With r²SCAN, we obtain for KSc(SeO4)2 [C2/m] a calculated least direct gap of 4.36 eV. Calculations on copper chromium thiophosphate [P2_1/c] with r2SCAN+rVV10 yield a calculated least direct gap of 1.49 eV. Calculations on dimagnesium diborate [P2_1/c] with r²SCAN yield a calculated least direct gap of 6.16 eV. With HSE, we obtain for CaLaCrTiO6 [Pc] a calculated least direct gap of 3.76 eV and a calculated band gap with spin-orbit coupling of 3.56 eV. With HSE, we obtain for GdCl3 [P63/m] a calculated least direct gap of 5.30 eV. Calculations on LiCa4F10 [C2/m] with r²SCAN yield a calculated least direct gap of 2.01 eV. With HSEsol, we obtain for alpha-Cs3Sb2Cl9 [P321] a calculated least direct gap of 3.00 eV. Measurements on Cs3Sb2Cl9 (orthorhombic beta phase, Pnma) find an optical gap of 2.98 eV (UV-vis diffuse reflectance). With HSE, we obtain for SrMnHf2N4 [Cmcm] a calculated least direct gap of 0.84 eV. With HSE, we obtain for K2TlBr3 [Immm] a calculated least direct gap of 4.47 eV, a calculated band gap with spin-orbit coupling of 3.97 eV and a calculated least direct gap with spin-orbit coupling of 4.00 eV. With HSE, we obtain for K2TlVO4 [Pmmn] a calculated least direct gap of 4.65 eV, a calculated band gap with spin-orbit coupling of 4.25 eV and a calculated least direct gap with spin-orbit coupling of 4.52 eV. With HISS, we obtain for Rb2Cu2TiS4 [P4_2/mcm] (on the r2SCAN structure) a calculated least direct gap of 3.40 eV. With HSE, we obtain for Ca3Si3O8(OH)2 [P-1] a calculated least direct gap of 6.76 eV. With HSE, we obtain for C18H20N4 [P-1] a calculated least direct gap of 4.26 eV and a calculated band gap with spin-orbit coupling of 4.17 eV. With HSE, we obtain for indium(III) tungstate [Pbcn] a calculated least direct gap of 6.25 eV, a density of 4.98 g/cm³ and an energy above competing phases of -36 meV/atom. With HSE, we obtain for ZnMoPoO6 [P2_12_12] a calculated least direct gap of 4.20 eV, a calculated band gap with spin-orbit coupling of 3.91 eV and a calculated least direct gap with spin-orbit coupling of 4.05 eV. With r2SCAN0, we obtain for scheelite lithium yttrium tetrafluoride a calculated least direct gap of 11.67 eV, a density of 4.06 g/cm³ and an energy above competing phases of -8 meV/atom. As measured, LiYF4 (I41/a) has a band gap of 10.0 eV (scheelite) and a density of 3.99 g/cm³ (scheelite).